DFT results

Q: What does r²SCAN give for H2 Pd3 (space group #167)?
A: The enthalpy of formation is -0.07 eV per atom.

Task: estimate the r2SCAN+rVV10 result for tetragonal BiOI (space group #129).
Answer: enthalpy of formation -1.10 eV per atom

Q: What does PET-OMat-S (machine-learned potential) give for ordered InAs$_{0.8}$Sb$_{0.2}$ (space group #119)?
A: The enthalpy of formation is -0.20 eV per atom.

Q: What does PET-OMat-S (machine-learned potential) give for As1 Lu2 N1 (space group #166)?
A: The enthalpy of formation is -1.47 eV per atom.

Q: What does r²SCAN give for Ba1 Mg1 (space group #221)?
A: The enthalpy of formation is -0.05 eV per atom.

Task: estimate the PBEsol result for As2 Ga7 P5 (space group #160).
Answer: enthalpy of formation -0.37 eV per atom

Task: estimate the r²SCAN result for Al1 Co2 Cu4 (space group #160) (remark: doubtful).
Answer: enthalpy of formation 0.01 eV per atom

Q: What does r²SCAN give for MoAl5 (space group P6322)?
A: The enthalpy of formation is -0.27 eV per atom.

Q: What does LDA give for NbMoTe4 (space group P-6m2)?
A: The enthalpy of formation is -0.39 eV per atom.

Q: What does r²SCAN give for Fe5 Ge1 (space group #65)?
A: The enthalpy of formation is -0.03 eV per atom.

Task: estimate the r²SCAN result for Sr3(SeO3)2Cl2 (space group C2).
Answer: enthalpy of formation -2.26 eV per atom

Q: What does r2SCAN+rVV10 give for a sheet of Mn3 Pt1 S8 (space group #166) (1 layer)?
A: The enthalpy of formation is -0.71 eV per atom.

Task: estimate the HSE06 result for Mn4 Sc1 Ti1 (space group #216) (remark: doubtful: it includes the strain energy of another functional's geometry).
Answer: enthalpy of formation 0.81 eV per atom

Task: estimate the r2SCAN+U result for SrMoF6 (space group C2/m).
Answer: enthalpy of formation -3.31 eV per atom

Task: estimate the vdW-DF-cx result for Ag1 Te2 Y1 (space group #160).
Answer: enthalpy of formation -0.60 eV per atom

Q: What does MS1 give for Hf1 Na2 O6 S1 (space group #148)?
A: The enthalpy of formation is -1.97 eV per atom.

Task: estimate the PBEsol result for Co2 Ni1 (space group #62).
Answer: enthalpy of formation 0.00 eV per atom

Task: estimate the PBEsol result for Cu2 O3 S1 Sc2 (space group #8).
Answer: enthalpy of formation -2.07 eV per atom

Q: What does r²SCAN give for Nb1 Sn3 Ti12 (space group #47)?
A: The enthalpy of formation is -0.23 eV per atom.

Q: What does TM give for Hf1 Rh1 (space group #123)?
A: The enthalpy of formation is -0.83 eV per atom.
As measured, Hf1 Rh1 (Pm-3m) has a formation enthalpy of -191.6 kJ/mol (experimental value quoted from Topor and Kleppa).

Task: estimate the r²SCAN result for B1 C1 Co4 Sc2 Si2 (space group #38).
Answer: enthalpy of formation -0.53 eV per atom

Q: What does rev-vdW-DF2 give for Cr2 O4 Zn1 (space group #227)?
A: The enthalpy of formation is -2.01 eV per atom.
In the lab, Cr2 O4 Zn1 (Fd-3m) shows a formation enthalpy of -1550 kJ/mol, or -2.29 eV/atom (298 K, thermochemical tables).

Task: estimate the r²SCAN result for Zn3Al7 (space group C2/m).
Answer: enthalpy of formation 0.04 eV per atom

Q: What does r²SCAN give for ordered Sn$_{0.375}$Ge$_{0.625}$ (space group #8)?
A: The enthalpy of formation is 0.06 eV per atom.